First-principles data

MgCd₂Sn₃O₆ [#99] / r2SCAN+rVV10 / V/N 16.6 Å^3/atom
ZnSiSbP [#24] / HSE / theoretical minimum direct band gap 1.110 eV / harmonic average of the effective mass of holes over crystal directions 0.205 m_e
GaAl₂N₂As [#156] / vdW-DF2 / density of states within about 0.4 eV of the Fermi energy 0.150 states/eV per atom
C₁₈H₁₀F₃NO₆S₄ [#2], at p = 2 GPa / HSE06+D3(BJ) (remark: doubtful: the cell isn't fully relaxed) / V/N 10.4 Å^3/atom; vs measured: C18H10F3NO6S4 (P-1) at ambient pressure: volume 11.74 Å³/atom (300 K, diffraction)
Cs₆H₄IBr [#12] / MACE-MPA-0 (machine-learned potential) / V/N 38.7 Å^3/atom
orthorhombic SiSe2 [Ibam], Br on Se's site / DD-RSH-CAM / (0/+1) CTL above the VBM 2.00 eV / (0/+1) CTL below the CBM 1.48 eV / (-1/0) CTL above the VBM 2.52 eV / (-1/0) CTL below the CBM 0.95 eV
scandium monosilicide (ScSi) [#63] / r²SCAN / interband contribution to ε2 at 3 eV 14 / interband contribution to ε2 at 5 eV 11
ScUBr6 [C2/m] / r2SCAN+rVV10 / total magnetic moment per atom 0.00 Bohr magnetons per atom
NaTl₂TaSe₄ [#121] / GGA-PBEsol / me* 0.83 m_e
BaAg₂SiSe₄ [#121] / r2SCAN+rVV10 / me* 0.19 m_e
β-magnesium sulfate / r²SCAN / root-mean-square displacement of oxygen atoms along a at 298 K 0.092 Å / rms displacement u_rms of O along [010] at T = 298 K 0.094 Å / u_rms of O along c at 298 K 0.093 Å
W3Al4 [I4/mmm] / r²SCAN / formation energy -0.05 eV per atom